First-principles data

| compound | symmetry | system | measured | functional | remark | theoretical energy gap [eV] |
|---|---|---|---|---|---|---|
| Co₂ZrSi₂ | Fmmm | - | - | DFT-LDA | - | 0.0 |
| InAlN2 | P3m1 | - | Al0.5In0.5N (alloy, wurtzite, P63mc): optical gap 2.56 eV (film, sputtered on sapphire, degenerate n-type 10^20-10^21 cm-3, Burstein-Moss shifted) | HSEsol | - | 2.0 |
| cubic SrHfO3 | Pm-3m | - | band gap 6.1 eV (cubic perovskite) | HSE06@PBE | - | 5.6 |
| Rb₄I₃Br | Pm3̄m | - | - | HSE | - | 5.0 |
| CdInAlTe4 | I-4 | start: HSE06 | - | GW (G0W0@HSE06) | - | 2.6 |
| w-boron nitride | P6₃mc | (101̄0) plane strained biaxially by -3.6%, remaining dimensions unchanged | unstrained BN (hexagonal (α-BN), P63/mmc): band gap 6.0 eV (approximate) | GW (G0W0@PBE) | - | 6.5 |
| 2H-MoSSe | - | ε_biax = +2% in the (0001) plane | MoSSe (P3m1): optical gap 1.78 eV (film, 1 layer, 0 K, photoluminescence of the neutral exciton) | GFN1-xTB (tight binding) | doubtful: it relaxed to a cell whose proportions differ from the given one's by over 8% | 0.8 |
| MoSiO₄ | P1̄ | - | - | HSE | - | 3.2 |